{"formula": "SrAl12O19 (magnetoplumbite, P63/mmc, 64 atoms per cell)", "source": "measured", "volume of the unit cell": "590.4 Å³, or 9.23 Å³ per atom"}
{"formula": "Li2Ni3P4O14 (P21/c, Z = 2, 298 K, diffraction)", "source": "measured", "volume of the unit cell": "487.1 Å³, or 10.59 Å³ per atom"}